Computed values

Ga2Al3O8 in C2/m by r2SCAN → shortest Ga–O bond length 1.84 Å, shortest Al–O bond length 1.87 Å
Ba$_8$RhAs$_3$Cl$_4$ in R-3m, #166 by r2SCAN+rVV10 → E_above_hull 0.0 meV/atom, atomization energy per atom 4.22 eV/atom, crystallographic density D$_x$ 4.64 g/cm3
Sc6Bi2SbSe3 in C2/m by r2SCAN+SOC → calculated E$_g$ 0.00 eV
CsInTe2 in C2/c by BLYP → enthalpy of formation -0.83 eV/atom
MgZr$_2$Au$_3$ in P4/mmm, #123 by r2SCAN → softest optical mode frequency at q = 0 (negative if unstable) 56.91 1/cm
Ti$_3$Mn$_2$Rh in P4/mmm, #123 by r2SCAN → Mn magnetic moment 1.09 Bohr magnetons, Rh magnetic moment 0.04 Bohr magnetons
Ti2TaRu3 in Cmmm by PET-MAD-S 1.6 (machine-learned potential) → K$_0$ 164 GPa
NaCaRuCl$_6$ in P-31c, #163 by HSE06 → max abs(m) in Ru atomic spheres 0.77 Bohr magnetons
Sc4AuC2Sb in P-6m2 by r2SCAN → modulus of rigidity 55.7 GPa, Young's modulus 143 GPa, Poisson coefficient 0.28, crystallographic density D$_x$ 6.24 g/cm3, hydrostatic bulk modulus 109 GPa, universal anisotropy index A^U 0.04
Ca$_2$Cl$_3$F in Pmn2$_1$, #31 by PET-MAD-S 1.6 (machine-learned potential) → K$_0$ 30 GPa
NbS$_2$ in P6$_3$/mmc, #194 by r2SCAN+D3(BJ) (remark: without LO-TO splitting) → highest optical phonon frequency at Γ 415 1/cm [lab value: NbS2 (3-layer polytype, R3m): highest zone-centre phonon 450 cm⁻¹ (Raman spectroscopy)]
Ba$_4$SrFe$_5$O$_{15}$ in P4/mmm, #123 by HSE06 → calculated E$_g$ 0.00 eV
Y2Ag2Si3 in Cmcm by r2SCAN → D(E$_F$) 0.24 per eV per atom
D024 TiPt3 in P63/mmc by HSE06 + SOC → intrinsic electron or hole concentration at room temperature 1.9e+20 cm⁻³, intrinsic electron or hole concentration at 600 K 2.7e+20 cm⁻³, intrinsic electron or hole concentration at 900 K 4.4e+20 cm⁻³
ScSe in P6$_3$/mmc, #194 by r2SCAN → daylight transmittance of a 10 nm film 66 %, spectral width of the indefinite-permittivity range 0.00 eV, interband ε$_2$ averaged over 800–2500 nm 37
RbAgCuBr$_6$ in Cm, #8 by r2SCAN+rVV10 shifted to the HSE06 gap → n (λ = 589 nm, E at 32° to a) 1.47, n at 589 nm along the indicatrix axis 21° from the crystallographic c axis 2.67, b-axis refractive index at 589 nm 1.79